Calculated properties

formula; symmetry; case; method; result; observed
CaPd5; #191; -; r²SCAN; ΔEf -0.38 eV atom⁻¹; -
rutile SnO2; P42/mnm; -2.4% biaxial strain in the (001) plane, other dimensions held; HSE06@PBE; computed direct band gap 3.231 eV; unstrained SnO2 (P42/mnm): band gap = 3.6 eV (300 K, optical)
Hf2HgSe; #187; -; r²SCAN; ΔEf -0.59 eV atom⁻¹; -
BeTiSi; #194; -; LDA; bulk modulus 152 GPa; -
ZnHgSeTe; #160; -; PET-OMAD-S (machine-learned potential); softest optical mode frequency at q = 0 (negative if unstable) 27.67 cm⁻¹; -
Mn2TaAs2F3; #5; -; r2SCAN+rVV10; "calculated density 5.88 g/cc; signed distance to the hull of all other phases (positive above) 251 meV atom⁻¹; atomization energy per atom 4.64 eV atom⁻¹"; -
CdCr(BF4)2; #2; -; r2SCAN+rVV10; "calculated density 3.27 g/cc; atomization energy per atom 4.69 eV atom⁻¹"; -
elpasolite Cs2NaScF6; Fm-3m; -; r2SCAN+rVV10; "calculated density 4.44 g/cc; signed distance to the hull of all other phases (positive above) -40 meV atom⁻¹; atomization energy per atom 4.86 eV atom⁻¹"; -
Li5CuO4; #12; -; HSE06; computed bandgap energy 2.59 eV; -
MnAl2Te4; #121; -; r2SCAN+rVV10; "calculated density 4.71 g/cc; signed distance to the hull of all other phases (positive above) 10 meV atom⁻¹; atomization energy per atom 3.53 eV atom⁻¹"; -
BN; P-6m2; sheet, 3 layers; r2SCAN+rVV10; cleaving energy 0.41 J m⁻²; -
BaSiF6; R-3m; -; r²SCAN; occupied Ba p-band center -8.67 eV; -
Ba3Ge4Se; #215; -; HSE06; computed bandgap energy 1.16 eV; -
In2GaN3; #164; -; PBE; ΔEf 0.26 eV atom⁻¹; -
TlTaF6; R-3; -; HSE06; ΔEf -3.11 eV atom⁻¹; -
YSn; #63; -; r²SCAN; atomic volume 27.5 Å³ per atom; -
K3P4F3; #10; -; r2SCAN+rVV10; "calculated density 2.68 g/cc; atomization energy per atom 3.68 eV atom⁻¹"; -
SrPt3P; #99; -; PBEsol; ρ(300 K) for 8 nm × 8 nm wire 29.8 μΩ·cm; -
RuSe2; Pnnm; -; PBEsol; atomic volume 18.0 Å³ per atom; RuSe2 (Pa-3): volume = 17.42 Å³/atom (diffraction)
Sc2Zr3S7; #2; -; r²SCAN; ΔEf -1.97 eV atom⁻¹; -
antimony tribromide (SbBr3); #167; -; r2SCAN+rVV10; magnetic moment per atom 0.00 Bohr magnetons per atom; -
Li6Ca5In4Br20; #147; -; r2SCAN+rVV10; atomic volume 30.5 Å³ per atom; -
CuI2Cl4; #45; -; r2SCAN+rVV10; "highest magnetic moment on any atom 0.52 μB; magnetization 0.06 T; min(E_non-FM) − EFM 1 meV per magnetic atom"; -
rock-salt TiC; Fm-3m; -1.6% biaxial strain in the (001) plane; optB88-vdW; ρλ product along [001] 23.25 10⁻¹⁶ Ω m²; -